Be2NOF5 (P212121, No. 19); r2SCAN+rVV10; ΔEf -2.52 eV per atom
Rh2MnB (Pnma, No. 62); DFT-r2SCAN; ΔEf -0.42 eV per atom
PbPd2Sc2 (P4/mbm, No. 127); SevenNet-0 (machine-learned potential); ΔEf -0.78 eV per atom
CsBaB3H12 (P21212, No. 18); DFT-r2SCAN; ΔEf -0.47 eV per atom
Co2Zr8N (C2/m, No. 12); DFT-PBEsol; ΔEf -0.54 eV per atom
TaMn2 (P63/mmc); DFT-r2SCAN; ΔEf -0.10 eV per atom; vs lab value: formation enthalpy -43.51 kJ/mol, or -0.1503 eV/atom (C14 Laves, MgZn2-type, high-temperature direct synthesis calorimetry)
PtPd2Al (I4/mcm); DFT-HSE06; ΔEf -0.81 eV per atom
Sn4Pd2Ir2La3 (Immm, No. 71); DFT-r2SCAN; ΔEf -0.81 eV per atom